Computed values

Lu2IrIn (space group Fm-3m); r2SCAN meta-GGA; computed bandgap energy 0.00 eV
I-Cu2WS4 (space group I-42m); r2SCAN+rVV10; computed bandgap energy 1.61 eV; vs measured: optical gap = 2.1 eV (roughly, at an unstated temperature, by diffuse reflectance, on a powder)
ScGaAlN3 (space group P3m1); DFT (PBEsol); computed bandgap energy 1.32 eV
TaNbN2 (space group Pmm2), +3% shear, axes [100] and [001]; DFT (PBE); computed bandgap energy 0.00 eV